Formula, Symmetry, System, Functional, Enthalpy of formation [eV atom⁻¹], measured
Ta₂WSnSe₈, "P3m1, trigonal", -, r²SCAN+rVV10, -0.60, -
NaAg₇Al₈O₁₆, "P1, triclinic", -, r²SCANh, -2.21, -
Cr₂Si, "I4/mcm, tetragonal", no spin, DFT (r2SCAN), 0.05, -
Nb₆AuIn, "P4/mmm, tetragonal", -, DFT (r2SCAN), -0.07, -
CsRb₂VTe₄, "Cmc2₁, orthorhombic", -, r²SCAN+rVV10, -0.91, -
ordered Hf₀.₅Ti₀.₅O₂, "P4̄2₁m, tetragonal", -, DFT (r2SCAN), -3.52, "HfTiO4 (orthorhombic alpha-PbO2 type, disordered, Pbcn): formation enthalpy -2034 kJ/mol, or -3.513 eV/atom (powder, 298 K, oxide-melt solution calorimetry with tabulated oxide enthalpies)"
CuB2O4, I-42d, -, DFT (r2SCAN), -2.09, -
Ca₂Cu₄AlSi₃, "P4̄m2, tetragonal", -, DFT (r2SCAN), -0.40, -